First-principles data

MACE-MPA-0 (machine-learned potential) run on CoPdNi₆ (space group P4/mmm, no. 123) finished: energy of formation = 0.02 eV per atom
DFT-r2SCAN run on Pt2CuZn (space group Fm-3m) finished: energy of formation = -0.42 eV per atom
DFT-r2SCAN run on α-Sn₂Pd finished: energy of formation = -0.33 eV per atom [lab value: formation enthalpy -150 kJ/mol (at 300 K, by direct drop calorimetry)]
DFT-HSE06 run on Ti₃HfC₂N₂ (space group R3̄m, no. 166) finished: energy of formation = -1.41 eV per atom
r2SCAN+U run on Mn₇VP₁₂O₄₈ (space group P1, no. 1) finished: energy of formation = -2.12 eV per atom
r2SCAN+U run on FeTlCs₂F₆ (space group Fm3̄m, no. 225) finished: energy of formation = -2.73 eV per atom
DFT-PBEsol run on AlCuPtIr (space group F4̄3m, no. 216) finished: energy of formation = -0.52 eV per atom
DFT-r2SCAN run on KNa8Ag4 (space group I4/mmm) finished: energy of formation = 0.02 eV per atom
DFT-r2SCAN run on Sc₂ZnS₄ thiospinel finished: energy of formation = -1.85 eV per atom
DFT-r2SCAN run on Au₂PtMg₆ (space group P6̄2m, no. 189) finished: energy of formation = -0.59 eV per atom
r2SCAN+rVV10 run on CuBiKCl₅ (space group C2/c, no. 15) finished: energy of formation = -1.34 eV per atom
r2SCAN+rVV10 run on C9H16N2O3 (space group P-1) finished: energy of formation = -0.35 eV per atom
DFT-r2SCAN run on ordered Cs₀.₆Rb₀.₄Au (space group R3̄m, no. 166) finished: energy of formation = -0.29 eV per atom
DFT-PBEsol run on La₅C (space group R3̄m, no. 166) finished: energy of formation = -0.04 eV per atom
DFT-r2SCAN run on Ni3N (space group P6322) finished: energy of formation = 0.03 eV per atom
DFT-r2SCAN run on Sn₂InLa₅ (space group I4/mcm, no. 140) finished: energy of formation = -0.74 eV per atom
r2SCAN+rVV10 run on Bi₂In₂Ba (space group P6₃/mmc, no. 194) finished: energy of formation = -0.52 eV per atom
MS-PBEl run on LaPdAl (space group P-6m2) finished: energy of formation = -0.74 eV per atom
DFT-r2SCAN run on Tl2Ba2CuO6 (space group Cmce) finished: energy of formation = -1.60 eV per atom
DFT-r2SCAN run on HfTaGe (space group Pnma) finished: energy of formation = -0.64 eV per atom
DFT-r2SCAN run on Ca2PdSn8 (space group P4/mmm) finished: energy of formation = -0.31 eV per atom
DFT-HSE06 run on ScAlWO6 (space group P-31c) finished: energy of formation = -2.71 eV per atom
MS1 run on Al₃Mo₂Mn (space group Cmmm, no. 65) (remark: not the ground state; doubtful: it includes the strain energy of another functional's geometry) finished: energy of formation = -0.13 eV per atom
DFT-r2SCAN run on AgPt₂Fe (space group R3̄m, no. 166) finished: energy of formation = -0.17 eV per atom
PET-OMat-S (machine-learned potential) run on InNi₂ (space group Cmcm, no. 63) finished: energy of formation = -0.04 eV per atom
DFT (LDA) run on Ga₃BN₂Sb₂ (space group Pm, no. 6) (remark: doubtful: it includes the strain energy of another functional's geometry) finished: energy of formation = -0.24 eV per atom
r2SCAN+rVV10 run on Cu₃Na₃SeS₂ (space group Cmcm, no. 63) finished: energy of formation = -0.68 eV per atom
DFT-r2SCAN run on SnAlPd₁₄ (space group P4/mmm, no. 123) finished: energy of formation = -0.29 eV per atom
BEEF-vdW run on K2Au2SnS4 (space group P-1) finished: energy of formation = -0.74 eV per atom
revPBE+D3 run on antifluorite dipotassium monoxide finished: energy of formation = -1.13 eV per atom [lab value: formation enthalpy -363 kJ/mol (cubic)]
DFT-r2SCAN run on Ni₄La₃P₄O₂ (space group I4/mmm, no. 139) finished: energy of formation = -1.71 eV per atom
DFT-r2SCAN run on TaInS₂ (space group P6₃/mmc, no. 194) finished: energy of formation = -1.00 eV per atom